MoAlB MAB phase (Cmcm) | PBEsol+DMFT | electronic specific heat coefficient Cel/T 1.950 mJ/(mol K²); vs experiment: Sommerfeld coefficient 1.941 mJ/(mol K²) (from the low-temperature heat capacity, on a polycrystal)
SrFe₂P₂ (I4/mmm, no. 139), (1 0 1) surface, 7.1 Å thin film | PBEsol+DMFT | electronic specific heat coefficient Cel/T 50.85 mJ/(mol K²)
Ti₂SnSe₆ (P3̄1m, no. 162), P = 1 GPa | PBEsol+DMFT | electronic specific heat coefficient Cel/T 4.995 mJ/(mol K²)
Fe₃Al₂Ge (P6₃/mmc, no. 194) | PBEsol+DMFT | electronic specific heat coefficient Cel/T 118.50 mJ/(mol K²)
PdNi₂InSb (P3m1, no. 156) | PBEsol+DMFT | electronic specific heat coefficient Cel/T 8.165 mJ/(mol K²)
ZrMn₂ (Fd3̄m, no. 227) | PBEsol+DMFT | electronic specific heat coefficient Cel/T 40.38 mJ/(mol K²)
VIr₇ (Fm3̄m, no. 225) | PBEsol+DMFT | electronic specific heat coefficient Cel/T 15.432 mJ/(mol K²)
MoCo₃ (Pmmn, no. 59), (0 0 1) surface, 8.8 Å thin film | PBEsol+DMFT | electronic specific heat coefficient Cel/T 31.608 mJ/(mol K²)
Fe₃GaSb₂ (P6/mmm, no. 191) | PBEsol+DMFT | electronic specific heat coefficient Cel/T 191.70 mJ/(mol K²)
Hf6CoGa2 (P-62m), at 8 GPa | PBEsol+DMFT | electronic specific heat coefficient Cel/T 25.758 mJ/(mol K²)
Ti₃MoCo₄ (R3̄m, no. 166) | PBEsol+DMFT | electronic specific heat coefficient Cel/T 44.856 mJ/(mol K²)
IrPtNi2Si2 (P4mm) | PBEsol+DMFT | electronic specific heat coefficient Cel/T 6.966 mJ/(mol K²)
PtNi2Cu3 (P-6m2) | PBEsol+DMFT | electronic specific heat coefficient Cel/T 20.382 mJ/(mol K²)
TiCoAl (P6̄2m, no. 189) | PBEsol+DMFT | electronic specific heat coefficient Cel/T 5.730 mJ/(mol K²)
HfRu₄Zn₂Ge (P4/mmm, no. 123) | PBEsol+DMFT | electronic specific heat coefficient Cel/T 23.096 mJ/(mol K²)
CaNbSn (I4/mmm, no. 139) | PBEsol+DMFT | electronic specific heat coefficient Cel/T 5.472 mJ/(mol K²)